crystal  space group  case  experiment  theory  remark  electronic specific heat coefficient [mJ/(mol K²)]
hcp iron (Fe)  -  -  Fe (Im-3m): Sommerfeld coefficient = 4.89 mJ/(mol K²) (below 10 K, from the heat capacity)  PBEsol+DMFT  -  4.221
vanadium disulfide (VS2)  P63/mmc  keeping the NbS2 lattice  -  PBEsol+DMFT  -  15.267
FeZn  Pm-3m  -  -  PBEsol+DMFT  -  65.66
MnP-type palladium monosilicide (PdSi)  -  under biaxial strain of -3% in the (001) plane  -  PBEsol+DMFT  -  1.408
SrNiAuCd  R3m  -  -  PBEsol+DMFT  -  5.632
iron digermanide (FeGe2)  I4/mcm  +3% uniaxial deformation along [100], cell otherwise fixed  -  PBEsol+DMFT  -  36.33
L12 TiAl3  Pm-3m  -  -  PBEsol+DMFT  -  5.920
YPtNiIn  P63mc  -  -  PBEsol+DMFT  -  7.468
FeN  I4/mmm  -  -  PBEsol+DMFT  -  72.52
Pt7Co4  P-1  -  -  PBEsol+DMFT  -  231.4
γ′-trinickel aluminide (Ni3Al)  -  [001] axis strained uniaxially by +1%  unstrained Ni3Al (Cu3Au type, Pm-3m): Sommerfeld coefficient = 10.74 ×10⁻⁴ k_B/K per atom (zero field, fit with T^2 ln T spin-fluctuation term, heat capacity)  PBEsol+DMFT  -  21.400
NbCoNiAl  F-43m  [111] axis strained uniaxially by +2%  -  PBEsol+DMFT  -  18.008
C14H16Cu2N8S4  P-1  at 2 GPa  -  PBEsol+DMFT  doubtful: the differences between the cells may be largely numerical noise or rounding  24.24
TaNbC2  I41/amd  -  -  PBEsol+DMFT  -  3.412
iron monoaluminide (FeAl)  Pm-3m  -  -  PBEsol+DMFT  -  11.208
Pd3CuZn  Cmcm  (001) surface, 8.1 Å film  -  PBEsol+DMFT  doubtful: differences from other cells or methods may come from unequal k-meshes, smearings or other settings  4.035